Simulation summary

formula; space group; case; method; calculated band gap Eg [eV]; expt.
BaTaO2N; P4mm; -; HSE06; 2.60; BaTaO2N (cubic perovskite, Pm-3m): band gap 1.8 eV (powder, diffuse reflectance)
SrGe(BO3)2; R-3; -; GW (G0W0 from r2SCAN); 7.77; -
chalcopyrite CuGaSe2; I-42d; -; r2SCAN+D3(BJ)-ATM; 0.62; band gap 1.68 eV (chalcopyrite, 300 K)
intermetallic Ti6IrBi; Pm-3; +1.5% biaxial strain in the (001) plane; vdW-DF; 0.00; -
Mn2SiSe4; Cmmm; -; r2SCAN+rVV10; 0.00; -
intermetallic Mg2RuIn; P63/mmc; (0001)-oriented surface, 16.7 Å film; LDA; 0.00; -
intermetallic Ba2Pt3AgZn4; P-4m2; -; r²SCAN; 0.00; -
Na2K2SSe; P4mm; -; evGW0@r2SCAN; 3.38; -
C6H11ClNO2Rh; P-1; -; HSE06; 4.18; -
sodium tin gallium fluoride NaSnGaF6; P312; -; DD-RSH-CAM; 7.18; -
In4Al2P5As; P3m1; -1.6% biaxial strain in the (0001) plane; HSE06; 1.55; -
lithium bismuth indium oxide LiBiInO4; Imma; -; HSE06; 0.00; -
SbSO; I4/mmm; -; SCAN; 0.00; -
Lu4Zr2Nb4GeC8; P2/m; -; r²SCAN; 0.00; -
high-pressure orthorhombic FeP4; -; -; HSE12; 2.17; FeP4 (monoclinic, P21/c): band gap 0.32 eV (300 K, thermal gap, twice the resistivity activation energy, resistivity vs temperature)
calcium vanadium oxide CaV2O5; Pmmn; -; HSE06; 3.32; -
intermetallic ScVFe2; P4/mmm; -; HSE06; 0.00; -
lanthanum neptunium hafnium nitride La2NpHfN4; P2/m; -; HSE06; 0.00; -
CsGaP2; P212121; -; HSE06; 2.48; -
Sn2Ge5Se3Te4; Cm; +2% biaxial strain in the (100) plane; vdW-DF-cx; 0.20; -
C19H12CoN4O4; Cc; -; HSE06; 2.72; -
AuSnAs; C2; (100) surface, 13.3 Å film; LAK; 0.00; -
intermetallic BaNiAl4; Cmcm; -; r²SCAN; 0.00; -
bismuth neptunium oxide Bi6NpO12; R-3; -; HSE06; 3.17; -
potassium chromium aluminum hydride KCrAlH6; P-6m2; -; r²SCAN; 0.15; -
platinum hafnium germanide Pt2HfGe2; I4/mmm; -; PBEsol; 0.00; -
Sr2LuO3F; P4/nmm; -; optPBE-vdW; 2.89; -
Al2AsP; P-4m2; -; r2SCANh; 2.05; -
Sb2S3; -; nanosheet, +0.8% uniaxial strain along a shortest lattice vector; PBEsol+D3; 1.23; -
hafnium tantalum bismuth arsenide Hf3TaBi2As2; P3m1; -; HSEsol; 0.00; -
LaSbO4; C2/c; on the lattice of LaBiO4; PBEsol; 2.00; -
barium magnesium copper antimonide Ba3Mg2Cu2Sb4; P-3m1; -; r2SCAN+rVV10; 0.38; -